monoclinic Ti₂ScNaO₆ (P2₁/m, No. 11) | HSE06 | magnetic moment per atom 0.00 μB/atom
monoclinic AlRbSe₂ (C2/c, No. 15) | r2SCAN, of the electrons alone | RI 1.944 | optical birefringence 0.162
hexagonal GaCuLa₃S₇ (P6₃, No. 173) | r²SCAN | crystal density 4.69 g/cm^3 | signed distance to the hull of all other phases (positive above) 25 meV atom⁻¹ | cohesive energy 5.07 eV atom⁻¹ | D(EF) 0.55 per eV per atom
RuP (Pnma) | r²SCAN | crystal density 8.14 g/cm^3 | signed distance to the hull of all other phases (positive above) -24 meV atom⁻¹ | cohesive energy 5.47 eV atom⁻¹ | D(EF) 0.20 per eV per atom; vs measured: density = 8.194 g/cm³ (x-ray)
tetragonal Ag₂TcSc₂ (I4/mmm, No. 139) | r²SCAN | cell volume per atom 18.0 Å^3/atom
triclinic Fe₄NaS₄ (P1, No. 1) | HSE06 | calculated direct band gap 0.88 eV
orthorhombic Au₇Rb₂Cs (Amm2, No. 38) | r²SCAN | magnetic moment per atom 0.00 μB/atom
β-NaFeO2-type zinc germanium dinitride | PBE | calculated smallest valence-to-conduction band gap at the same k-point 1.644 eV; vs measured: band gap = 3.4 eV (beta-NaFeO2-type orthorhombic, powder, UV-vis diffuse reflectance)